{"compound": "Br2CdCl2Mg", "space_group": "Cm, #8", "method": "PBE+D3(BJ)", "cell volume per atom [Å³ per atom]": 26}
{"compound": "LuAlTeO6", "space_group": "P312", "method": "r²SCAN+rVV10", "calculated bandgap energy [eV]": 4.2}
{"compound": "cubic ceric oxide", "system": "under biaxial strain of +2.25% in the (001) plane, other dimensions fixed", "method": "mBJ", "calculated bandgap energy [eV]": 1.9, "measured": "unstrained CeO2 (fluorite, Fm-3m): band gap 3.2 eV (single crystal, UV-visible absorption)"}
{"compound": "Sn2P2S6", "space_group": "C2/c", "method": "r²SCAN+rVV10", "mass density [g cm⁻³]": 3.25, "energy above the lowest-energy combination of other phases [meV/atom]": 21, "cohesive energy Ec [eV atom⁻¹]": 3.66, "measured": "Sn2P2S6 (monoclinic, first modification): density 3.54 g/cm³"}
{"compound": "hafnium(IV) silicate", "space_group": "I4_1/amd, #141", "system": "(110)-oriented surface, 9.4-Å-thick slab", "method": "AM05", "remark": "doubtful: the pseudopotential, basis or grid may have caused an error", "CBM depth below vacuum [eV]": 4.2}
{"compound": "FeO7P2", "space_group": "C2, #5", "method": "r²SCAN+U", "mass density [g cm⁻³]": 3.28}
{"compound": "BaO4Rb2", "space_group": "Ibam, #72", "method": "r2SCAN", "magnetization M [μ_B/atom]": 0.0}
{"compound": "rubidium hexafluorotantalate(V)", "space_group": "R-3, #148", "method": "r2SCAN", "ΔEf [eV atom⁻¹]": -3.5}
{"compound": "ordered MoSb0.5P0.5", "space_group": "P-6m2, #187", "method": "PET-MAD-S 1.6 (machine-learned potential)", "ΔEf [eV atom⁻¹]": -0.2}
{"compound": "alpha-Na2S2", "space_group": "P-62m", "method": "r2SCAN", "magnetization M [μ_B/atom]": 0.0}
{"compound": "MoW3Te8", "space_group": "Imm2", "system": "-2.25% uniaxial strain along [001]", "method": "rev-vdW-DF2", "unit-cell parameter a [Å]": 3.553, "lattice constant b [Å]": 28.31, "unit cell dimension c [Å]": 5.986, "mass density [g cm⁻³]": 9.201, "average nearest-neighbor distance [Å]": 2.720, "shortest Te nearest-neighbour distance [Å]": 2.717}
{"compound": "Ag2Mg3S4", "space_group": "I222, #23", "method": "PBE", "ΔEf [eV atom⁻¹]": -0.9}
{"compound": "ScRu2Sn", "space_group": "Fm-3m", "method": "r2SCAN", "r2SCAN resistivity of a square wire of width 8 nm at 300 K [micro-ohm cm]": 48.5}
{"compound": "Bi2CaMg2", "space_group": "P-3m1, #164", "method": "r2SCAN", "calculated bandgap energy [eV]": 1.0}
{"compound": "B2KO6Sb", "space_group": "R-3, #148", "method": "HSE06", "calculated bandgap energy [eV]": 5.5}
{"compound": "CsInO2", "space_group": "C2/c, #15", "method": "r2SCAN", "mass density [g cm⁻³]": 4.69, "energy above the lowest-energy combination of other phases [meV/atom]": 122, "cohesive energy Ec [eV atom⁻¹]": 3.75}
{"compound": "AsBaRb", "space_group": "P-62m, #189", "method": "HSE06", "calculated bandgap energy [eV]": 1.0}
{"compound": "BNaS6Sn2", "space_group": "I-42d, #122", "method": "r2SCAN", "mass density [g cm⁻³]": 3.17, "cohesive energy Ec [eV atom⁻¹]": 3.72}
{"compound": "Ag2Na", "space_group": "Fd-3m, #227", "method": "PBEsol", "electronic density of states near the Fermi level (within about 0.2 eV) [states/eV per atom]": 0.270, "isotropically averaged Drude plasma energy [eV]": 6.041, "bulk resistivity × MFP, directional mean [10⁻¹⁶ Ω m²]": 13.69}
{"compound": "double perovskite CrFeLa2O6", "space_group": "R-3, #148", "method": "r²SCAN+U", "maximum local magnetic moment [μB]": 3.97, "magnetisation μ0M [T]": 0.19, "E(lowest non-FM order) − E(FM) [meV per magnetic atom]": -22}
{"compound": "CuAl3", "space_group": "Cmmm", "method": "PBE", "calculated bandgap energy [eV]": 0.0}
{"compound": "FeS6V3", "space_group": "P6_322, #182", "method": "r2SCAN", "maximum local magnetic moment [μB]": 3.17, "magnetisation μ0M [T]": 0.00, "abs((N_↑ − N_↓)/(N_↑ + N_↓)) at EF [%]": 0.0, "E(lowest non-FM order) − E(FM) [meV per magnetic atom]": -42}
{"compound": "AgCl4CuZn", "space_group": "I-4, #82", "system": "(001)-oriented surface", "method": "the study of adsorption in HSE06+D4 (starting from r²SCAN's structures)", "energy of adsorption of CO from the D4-corrected HSE06 hybrid functional [eV]": -0.73}
{"compound": "Co", "space_group": "Fm-3m", "system": "(111) surface, 10.1 Å film", "method": "PBE", "magnetization M [μ_B/atom]": 1.7}